DFT results

When Pt₂Co₃ (space group P-3m1) (-0.75% biaxial strain parallel to (0001)) is calculated with rSCAN, the density of states within about 0.2 eV of the Fermi level is 0.834 states/eV per atom, the spin polarisation near the Fermi level is -40.37 % and the largest spin moment on one atom is 2.004 μB.

When alpha-BeCl2 (space group Ibam) is calculated with revPBE+D3, the energy of formation is -1.44 eV per atom. As measured, it has a formation enthalpy of -490 kJ/mol (powder, 298 K, reaction calorimetry).

When InNiPd₂ (space group P4/mmm) is calculated with HSE06, the calculated band gap is 0.00 eV.

We ran r²SCAN+rVV10 on SnBi (space group C2/m) and found that its field gradient Vzz (Sn) is 2.47 ×10²¹ V/m², its field gradient's asymmetry (Sn) is 0.57, its field gradient Vzz (Bi) is 9.61 ×10²¹ V/m², its field gradient's asymmetry (Bi) is 0.36, its quadrupole coupling size (Bi) is 98.0 MHz and its highest NQR line (Bi) is 16.2 MHz.

We ran HSE06 on AlCuPdRh (space group F-43m) (+1% biaxial strain parallel to (111)) and found that its volume is 13.4 Å³ per atom.

When Cu2SiTe3 (space group Cc) is calculated with r²SCAN+rVV10 and r²SCAN, the largest shear thickness coupling k2 is 0.4 %, the largest clamped film e31f is 0.14 C/m² and the largest harvesting figure is 0.13 GPa.

We ran PBEsol on H-type La₂Si₂O₇ and found that its energy of formation is -3.28 eV per atom.

When ZnIr₄Ca₂Si₃ (space group P-4m2) is calculated with r2SCAN, the resistivity times mean free path along worst axis is 28.9 ×10⁻¹⁶ Ω m².